The element thallium (Tl) has an electron affinity of 0.32 eV. Tables give the electron affinity of lead (Pb) as 0.36 eV. In the gas phase, bismuth (Bi) has an electron affinity of 0.94 eV as a free atom. For astatine (At), the electron affinity is 2.42 eV.